Simulation summary

PBEsol+DMFT predicts that HfNiSi (space group I4/mmm, #139) has a Sommerfeld coefficient γ of 5.811 mJ/(mol K²).

PBEsol+DMFT predicts that Mn₃Ge (space group P6₃/mmc, #194) has a Sommerfeld coefficient γ of 75.12 mJ/(mol K²). Measurements on Mn3Ge (phase not stated) find a Sommerfeld coefficient of 22.48 mJ/(mol K²) (single crystal, fit over 2-15 K, low-temperature specific heat).

PBEsol+DMFT gives CaNiGeSi₂ (space group I4mm, #107) a Sommerfeld coefficient γ of 3.540 mJ/(mol K²).

PBEsol+DMFT gives Hf₂PdSb₃ (space group P-4m2, #115) a Sommerfeld coefficient γ of 6.792 mJ/(mol K²).

PBEsol+DMFT gives Ca₂Ni₃As (space group R-3m, #166) a Sommerfeld coefficient γ of 8.250 mJ/(mol K²).

PBEsol+DMFT predicts that rock-salt NbC (space group Fm-3m) (+3.6% shear strain between [110] and [001]) has a Sommerfeld coefficient γ of 1.836 mJ/(mol K²). In the lab, NbC (Fm-3m) shows a Sommerfeld coefficient of 3 mJ/(mol K²) (from the normal state's heat capacity, on a pressed powder).

PBEsol+DMFT predicts that cobalt monoboride (CoB) (space group Cmcm, #63) has a Sommerfeld coefficient γ of 1.958 mJ/(mol K²). Measurements on CoB (Pnma) find a Sommerfeld coefficient of 0.66 mJ/(mol K²).

PBEsol+DMFT gives VMo₄GeSi₂ (space group I4/mcm, #140) a Sommerfeld coefficient γ of 13.312 mJ/(mol K²).

PBEsol+DMFT predicts that Ti2Cr2N3 (space group I4/mmm) (+6.75% shear strain between [110] and [001]) has a Sommerfeld coefficient γ of 26.467 mJ/(mol K²).

PBEsol+DMFT gives Sc₃Hf₂TaCo₆ (space group Cmmm, #65) a Sommerfeld coefficient γ of 51.00 mJ/(mol K²).

PBEsol+DMFT predicts that YPd2Al (space group P63/mmc) (+2% biaxial strain in the (0001) plane, other dimensions held) has a Sommerfeld coefficient γ of 4.708 mJ/(mol K²).

PBEsol+DMFT predicts that a (110) slab of TiAg₂Al (space group P4/mmm, #123) (8.4 Å thick layer) has a Sommerfeld coefficient γ of 25.084 mJ/(mol K²).

PBEsol+DMFT predicts that TaNb₂Mo₃ (space group P2/m, #10) has a Sommerfeld coefficient γ of 9.372 mJ/(mol K²).

PBEsol+DMFT predicts that SmPd3B (space group Pm-3m) has a Sommerfeld coefficient γ of 7.095 mJ/(mol K²).

PBEsol+DMFT gives NbWSnP (space group Imm2, #44) a Sommerfeld coefficient γ of 2.624 mJ/(mol K²).

PBEsol+DMFT gives VSi2 (space group Fddd) a Sommerfeld coefficient γ of 4.482 mJ/(mol K²). As measured, VSi2 (P6222) has a Sommerfeld coefficient of 6.06 mJ/(mol K²) (low-temperature specific heat).